First-principles data

1. Au1 S5 Sb1 Ta1 in P4/nmm: r2SCAN+rVV10 volume 26 Å³ per atom
2. Ga2 Mg3 Rh3 in Immm: r²SCAN volume 15 Å³ per atom
3. NiAl4 in I4/m, -2.4% biaxial strain in the (001) plane: PET-OMat-S (machine-learned potential) volume 14 Å³ per atom
4. ordered GeSe<sub>0.25</sub>Te<sub>0.75</sub> in Cmmm: GGA-PBEsol volume 25 Å³ per atom
5. La3 Mn4 Si4 Y1 in P4mm: r²SCAN volume 22 Å³ per atom
6. C3 S3 Ta4 Ti2 in C2/c: r²SCAN volume 13 Å³ per atom
7. La2 Sn1 Zn5 in Cmcm: r²SCAN volume 22 Å³ per atom [lab value: volume 21.76 Å³/atom (200 K, diffraction)]
8. As2 K2 Pd1 in Cmcm: r²SCAN volume 28 Å³ per atom
9. Co3 Fe6 Lu1 Y2 in R-3m: GGA-PBEsol volume 14 Å³ per atom
10. C4H7I2NS2 in Cc: GGA-PBEsol volume 15 Å³ per atom [lab value: volume 15.58 Å³/atom (293 K, diffraction)]
11. C54 TiSi<sub>2</sub> in Fddd: r²SCAN volume 14 Å³ per atom [lab value: volume 14.14 Å³/atom (diffraction)]
12. Hf3O2S4 in C2/m: r2SCAN+rVV10 volume 19 Å³ per atom
13. Re1 S8 Ta3 in P-6m2: rev-vdW-DF2 volume 19 Å³ per atom
14. Al1 Li1 S2 in I-42d: r²SCAN volume 20 Å³ per atom
15. Ge5 Si1 in P2<sub>1</sub>: r²SCAN volume 20 Å³ per atom
16. Se2 Ta1 Tl3 in R3m: r2SCAN+rVV10 volume 26 Å³ per atom